Crystal & Symmetry & System & Theory & Remark & Result & measured \\
\hline
LaRuGa & Pnma & - & r²SCAN & - & electrons per atom (filled shells, Ga 4s) 1.1; band centre from the Fermi level (filled shells, Ga 4s) -6.55 eV; electrons per atom (filled shells, Ga 4p) 1.9; band centre from the Fermi level (filled shells, Ga 4p) -2.40 eV & - \\
YbTcO3 & R3c & - & r²SCAN & - & magnetisation 0.58 T; spin polarisation at Fermi level -100 % & - \\
V2Si4O11 & P-1 & - & HSE06 & - & calculated band gap 3.3 eV & - \\
KBiO2 & C2/c & - & BEEF-vdW & - & volume 21 Å³ per atom & volume = 18.92 Å³/atom (diffraction) \\
La8Co3Zn2 & P2/m & - & r²SCAN & - & field gradient Vzz (Zn) 3.33 ×10²¹ V/m²; field gradient's asymmetry (Zn) 0.94; quadrupole coupling size (Zn) 9.83 MHz; highest NQR line (Zn) 2.63 MHz & - \\
TaC(100) (Fm-3m)/BeAl2O4(100) (Pnma) interface & - & - & r²SCAN+rVV10 & - & shortest distance across 2.05 Å; interface dipole -0.0717 eV & - \\
Sr5Ca3Si4 & Pm & neutral Sr vacancy (site 1 of 5), 24-atom cell & r²SCAN & - & calculated widest gap near the Fermi level 0.703 eV; calculated gap between filled and empty levels 0.000 eV & - \\
La4PSeS2 & I-4m2 & - & HSE12s & - & density of states within about 0.4 eV of the Fermi level 0.377 states/eV per atom; energy of mixing from La4PSe3 and La4PS3 in the I4/mmm structure 8.502 meV/atom & - \\
a-Al–O (40 at.% Al and 60 at.% O) & - & interstitial C, site average & HSE06 & this method failed its lab check; a learned potential made the glass & transition level above valence band (+2/0) 3.33 eV; transition level below conduction band (+2/0) 2.13 eV; transition level above valence band (-1/-3) 4.40 eV; transition level below conduction band (-1/-3) 1.06 eV; transition level above valence band (0/-3) 4.25 eV; transition level below conduction band (0/-3) 1.21 eV & - \\
Sr3PbHf4Ge4O20 & P-1 & - & r²SCAN & - & net moment 0.0 μB per atom & - \\
Pb5Te2I6 & C2/m & - & rev-vdW-DF2 & - & calculated smallest direct gap 1.409 eV & - \\
CaY2Te2Se2 & P2/m & - & r²SCAN+rVV10 & - & hydrostatic bulk modulus 40.7 GPa & - \\
C3H6Cl4N3O2P3 & Cmc2_1 & - & r²SCAN+rVV10 shifted to the HSE06 gap & - & onset of direct absorption at 1 per μm 6.08 eV; calculated onset above band gap 0.31 eV; onset of direct absorption at 10 per μm 7.48 eV; direct absorption at 589 nm 0.00 per μm; efficiency of an ideal solar cell 0.5 μm thick by direct absorption 0.0 % & - \\
NaBS2 & R-3c & B on S's site, site 18e at 0.88 0 0.25, in the growth that favours it most & r²SCAN with HSE06 band edges & - & formation energy with Fermi level at valence band top (charge +2) 1.48 eV; formation energy with Fermi level at valence band top (charge +1) 2.05 eV; formation energy with Fermi level at valence band top (charge 0) 2.77 eV; formation energy with Fermi level at valence band top (charge -1) 4.67 eV; formation energy with Fermi level at valence band top (charge -2) 8.01 eV; formation energy with Fermi level at valence band top (charge -3) 12.03 eV & - \\
CaCu3V4O12 & R-3 & - & r²SCAN & - & Curie temperature 334 K; mean field temperature 427 K; Curie Weiss temperature 426 K; magnon bandwidth 533 meV & - \\
B2NAs & P3m1 & - & r²SCAN+rVV10 & - & energy of formation 0.3 eV per atom & - \\
SrBe2N2 & I4/mcm & interstitial N & r²SCAN with HSE06 band edges & - & zero phonon line (hole capture at charge -1) 1.54 eV; classical barrier to nonradiative capture (hole capture at charge -1) 0.15 eV & - \\
Ca3Pt2Ge3 & Cmcm & - & r²SCAN & - & elastic constant (C44) 35.7 GPa; elastic constant (C55) 43.0 GPa; elastic constant (C66) 36.7 GPa & - \\
Ag9Al2Sn & P4/mmm & - & r²SCAN & - & resistivity times mean free path along worst axis 12.3 ×10⁻¹⁶ Ω m² & - \\
PbC10N2H8Br2 & C2/m & mobile holes (h⁺) & HSE06 + SOC & - & highest power factor over relaxation time (600 K) 14 ×10¹⁰ W/(m K² s); highest power factor over relaxation time (900 K) 13 ×10¹⁰ W/(m K² s) & - \\
Sr2In2Ge3 & C2/m & - & r²SCAN & - & bulk modulus 44 GPa & - \\
Bi4S4I3Cl & Cm & - & rVV10 & doubtful & hole mass (harmonic mean over directions) 1.339 m_e & - \\
CaMgGa2Al2 & P-3m1 & - & r²SCAN & - & bulk modulus 53 GPa & - \\
Zn3Se2Te & Imm2 & (001) biaxial strain, ε = -3% & Stillinger-Weber (force field) & - & energy relative to the unstrained cell 16.31 meV/atom; mean in-plane stress, positive in tension -3.583 GPa & - \\
ScZrTaO6 & P-31c & - & HSE06 & - & calculated band gap 5.0 eV & - \\
BaSnP2Se8 & P-3 & - & r²SCAN+rVV10 & - & field gradient Vzz (P) -2.09 ×10²¹ V/m²; field gradient's asymmetry (P) 0.00 & - \\
KDyO2 & R-3m & - & r²SCAN & - & volume 16 Å³ per atom & - \\
Mn21Si2C6 & R3 & - & r²SCAN & - & mean Bader basin volume (Mn) 10.2 Å³; mean Bader basin volume (Si) 15.1 Å³; mean Bader basin volume (C) 9.5 Å³ & - \\
Ta5Ge & P-3c1 & - & r²SCAN & - & volume 17 Å³ per atom & - \\
WReB4 & Pmmn & - & r²SCAN & - & depth of absorption at 30.4 nm by TDDFT 29.3 nm; depth of absorption at 58.4 nm by TDDFT 5.5 nm; reflectance at 30.4 nm by TDDFT 0.66 %; reflectance at 58.4 nm by TDDFT 50.7 % & - \\
MgAl2ON2HF & P-3m1 & - & r²SCAN+rVV10 & - & density 2.86 g/cm³; energy above competing phases 89 meV/atom; cohesive energy 5.25 eV/atom & - \\
B8O & C2/m & - & r²SCAN & - & r2SCAN gap without the coupling 2.59 eV & - \\